r²SCAN+U predicts that Fe2GeO4 (I41/a) (at 600 K) has a lattice thermal conductivity along the a axis of 6.7 W/mK, a lattice thermal conductivity κl in the b direction of 6.7 W/mK and a lattice thermal conductivity along the c axis of 6.3 W/mK. r2SCAN meta-GGA predicts that V substituting for Cu in 2H-ScCuO2 (P63/mmc) (12.5% V) has a lattice parameter along the a axis of 3.222 Å, a c-axis lattice parameter of 11.39 Å, a doped-site bond distance d_avg, averaged over the 2 nearest neighbours of 1.832 Å and a change in average atomic volume of 0.731 %. r²SCAN+rVV10 predicts that Na2TlNpCl6 (R3) has a magnitude of the Np spin magnetic moment with spin-orbit coupling of 3.56 μ_B and a net spin magnetic moment including spin–orbit interaction of 3.88 μB per formula unit. HSE06 hybrid DFT predicts that KMg₄AsP₂ (P4/mmm) has a computed energy gap of 1.70 eV. r2SCAN meta-GGA predicts that Ti₄ZnPN₂ (P6̄m2) has a dip position in the reflection spectrum of 560 nm and a reflectivity at the dip wavelength of 49 %. PBE+D3 predicts that cubic barium tin oxide has an orientation-averaged shear modulus G of 93.3 GPa, an E_iso of 230 GPa, a polycrystalline Poisson's ratio ν of 0.230, a stiffness matrix element C11 of 267 GPa, a stiffness matrix element C12 of 78.8 GPa and a stiffness matrix element C13 of 78.8 GPa. As measured, it has a shear modulus of 99.9 GPa (polycrystal, 95% dense, ultrasonic pulse-echo), a Young's modulus of 244 GPa (ceramic, 298 K, 95% dense) and a Poisson's ratio of 0.221 (polycrystal, 95% dense, ultrasonic pulse-echo). r2SCAN meta-GGA predicts that Sc2Cr4Cu3C3 (C2/c) has a formation energy per atom of -0.19 eV/atom. r2SCAN meta-GGA gives Y₂AgGa intermetallic (Fm3̄m) (remark: metallic, and in good metals electrons carry most of the heat) a carrier thermal conductivity at 300 K according to the Wiedemann–Franz law of 17 W/mK, a Pugh's ductility index (B/G) of 2.02, a longitudinal acoustic velocity of 4.38 km/s, a speed of sound (transverse waves) of 2.39 km/s, a Debye sound velocity vD of 2.67 km/s, a Debye characteristic temperature of 277 K and a glass limit of κ_lat of 0.62 W/mK. r2SCAN meta-GGA predicts that Ag7BiSe6 (R3) (remark: elastically unstable) has an elastic stiffness constant C15 of 0.8 GPa. HSE06 hybrid DFT gives ZrHTeCl (R3m) a computed energy gap of 2.16 eV. r²SCAN+rVV10 predicts that Co₂Au₂Se₅ (cobalt gold selenide) (P2₁/m) has a formation energy per atom of -0.20 eV/atom. r2SCAN meta-GGA predicts that the (010) face of BaNbF₇ (barium niobium fluoride) (P2₁/m) (F termination above F and BaNbF₃) has a specific surface energy of 0.30 J m-2. PET-OMat-S (machine-learned potential) predicts that MgPd₅Al₂ intermetallic (I4/mmm) has a formation energy per atom of -0.80 eV/atom. r²SCAN+rVV10 predicts that a film of cubic LaAlO₃ (110) on Ge₂Sb₂Te₅ (0001) has a work of separation W_sep of 0.37 J m-2, a minimum atom–atom distance between film and substrate of 3.18 Å and a dipole potential step across the interface of 0.12 eV. DFT (PBEsol) gives CaAg₂InS₄ (calcium silver indium sulfide) (I4̄2m) a frequency of the lowest Γ-point optical mode (negative values denote imaginary frequencies) of 39.24 cm⁻¹. r²SCAN with spin–orbit coupling predicts that free carriers (electrons) in antifluorite potassium hexachloroplatinate(IV) has a thermopower at 900 K for a doping level of 1e+18 cm⁻³ of -678 μV K⁻¹, a thermopower at 900 K for a doping level of 1e+19 cm⁻³ of -480 μV K⁻¹, a thermopower at 900 K for a doping level of 1e+20 cm⁻³ of -284 μV K⁻¹ and a thermopower at 900 K for a doping level of 1e+21 cm⁻³ of -108 μV K⁻¹.